BaGeP₂ (I4̄2d, #122) by r²SCAN+rVV10 → formation energy per atom -0.72 eV/atom
CeAuOS (Cmme) by SevenNet-0 (machine-learned potential) → G_VRH 26.99 GPa, E_VRH 71.75 GPa, νH 0.329, polycrystalline longitudinal elastic wave velocity vl 3.481 km s⁻¹, polycrystalline shear wave velocity 1.758 km s⁻¹, Debye temperature from elastic constants 222.6 K
Bi₂O₂S (I4/mmm, #139) by DFT (r2SCAN) → calculated aV (lowest direct gap) -0.19 eV, bulk modulus 90.8 GPa
Np₂AsON (P3m1, #156) by DFT (r2SCAN) → ε1 at 633 nm 8.6, absorptive part ε2 of the complex permittivity for 633 nm light 16
C₂₅H₃₂F₆NO₂PRu (P1, #1) by r²SCAN+rVV10 → average F Bader charge -0.83 e
Al₂BAs₃ (Imm2, #44), neutral missing boron atom, 30-atom cell, from the pure elements by hybrid DFT (HSE06) (remark: doubtful: it includes the strain energy of another functional's geometry) → E_f 2.36 eV
Mg₄Ta₆GeC₈ (P2/m, #10) by DFT (r2SCAN) → bulk modulus 155 GPa
SrMg₃GeN₄ (Cm, #8) by DFT (r2SCAN) → net spin moment 0.00 μB per atom
La₂ZrS₅ (Pnma, #62) by r²SCAN+D4 → a 11.534 Å, unit-cell parameter b 8.216 Å, cell length c 7.413 Å [lab value: a = 11.478, b = 8.201, c = 7.38 Å (100 K, diffraction, on the paper's own axes)]
Cd₄Se₃S (Pmn2₁, #31) by r²SCAN+rVV10 → per-axis rms displacement of Cd atoms from equilibrium at 0 K 0.048 Å, per-axis rms displacement of Se atoms from equilibrium at 0 K 0.046 Å, per-axis rms displacement of S atoms from equilibrium at 0 K 0.054 Å
Ca₃MoO₆ (R3̄, #148), negative charge carriers (e⁻) by r²SCAN + SOC → Seebeck coefficient S at T = 900 K and doping concentration 1e+18 cm⁻³ -803 μV K⁻¹, Seebeck coefficient S at T = 900 K and doping concentration 1e+19 cm⁻³ -604 μV K⁻¹, Seebeck coefficient S at T = 900 K and doping concentration 1e+20 cm⁻³ -406 μV K⁻¹, Seebeck coefficient S at T = 900 K and doping concentration 1e+21 cm⁻³ -209 μV K⁻¹
Ta₃MoGa₂C₂ (P3m1, #156) by DFT (r2SCAN) → ρλ along the worst axis 42.6 ×10⁻¹⁶ Ω m²
La₁₂ScCo₇ (R3̄, #148) by DFT (r2SCAN) → electric field gradient Vzz at Sc 3.77 ×10²¹ V/m², asymmetry parameter η of the Sc EFG tensor 0.00, magnitude of the Sc quadrupole coupling constant 20.1 MHz, highest nuclear quadrupole resonance frequency of scandium 4.30 MHz
Hf₂RhAu₃ (P4mm, #99) by PBEsol + SOC → resistivity at 300 K with current parallel to a 36 uOhm cm, resistivity parallel to c at 300 K 160 uOhm cm
Y₃In₂Al (P4/mmm, #123) by DFT (r2SCAN) → bare Drude plasma energy 3.57 eV, minimum principal-axis bare plasma energy ħω_p,min 3.00 eV, ħω of the lowest plasmon 12.75 eV, negative of the ratio of the real to the imaginary part of the permittivity at 633 nm 0.17, solar absorptance of an opaque sample 40 %, luminous transmittance T_lum for a 10 nm thin film 18 %
Cs2Fe(SO4)2·6H2O (P21/c) by r²SCAN+U → energy above hull (E_hull) 0.0 meV atom⁻¹, volumetric mass density 2.82 g/cc [lab value: density 2.79 g/cm³]
K₂LiMoCl₆ (R3̄m, #166) by r²SCAN+U+rVV10 → net spin moment 0.00 μB per atom
BaPt(AsO₄)₂ (C2/m, #12) by DFT (r2SCAN) → elastic constant C44 37.4 GPa, elastic constant C55 37.1 GPa, elastic constant C66 30.6 GPa, elastic constant C15 -12.1 GPa, elastic constant C25 -17.5 GPa, elastic constant C35 -22.2 GPa
CuC₁₀N₂H₈Cl₄ (P1̄, #2) by r²SCAN+rVV10 → energy above hull (E_hull) 285 meV atom⁻¹, atomisation energy per atom 4.74 eV/atom, volumetric mass density 1.95 g/cc
TiMnO3 (R3c), at 5 GPa by DFT (r2SCAN) → relative volume change -2.618 %
KNa₂RhH₆ (P3̄m1, #164) by DFT (r2SCAN) → me* in the ab plane 0.71 m_e, electron effective mass along c 0.58 m_e
C₇H₈ClCuN₃O₂ (P1̄, #2) by r²SCAN+rVV10 → volume per atom 9.6 Å^3/atom [lab value: volume 10.04 Å³/atom (193 K, diffraction)]
K3OI (Pm-3m), Ba on K's site by r²SCAN+rVV10 with HSE06 band edges (remark: further charges may be stable) → (0/1+) level relative to the valence band maximum 2.30 eV, (0/1+) level's depth below the conduction band minimum 0.08 eV
Zr4Zn (I4/m) by DFT (r2SCAN) → spectral position of the reflectivity minimum 390 nm, R at the reflectance dip 53 %